Computed values

| Formula | Method | Charge gap of the paramagnetic DMFT solution [eV] | Effective mass enhancement from dynamical mean-field theory | DMFT electronic specific heat coefficient per formula unit [mJ/(mol K²)] | Maximum DMFT instantaneous local moment √⟨m_z²⟩ [Bohr magnetons] | Largest screened local moment along one axis from paramagnetic DMFT [Bohr magnetons] | measured |
|---|---|---|---|---|---|---|---|
| Ti₂GeC MAX phase | r2SCAN+DMFT at 600 K with a fixed double counting, paramagnetic | 0.0 | 1.11 | 4.8 | 1.55 | 0.07 | band gap = 0 eV (a metal, no gap), Sommerfeld coefficient = 4.8 mJ/(mol K²) (at low temperatures, from the heat capacity) |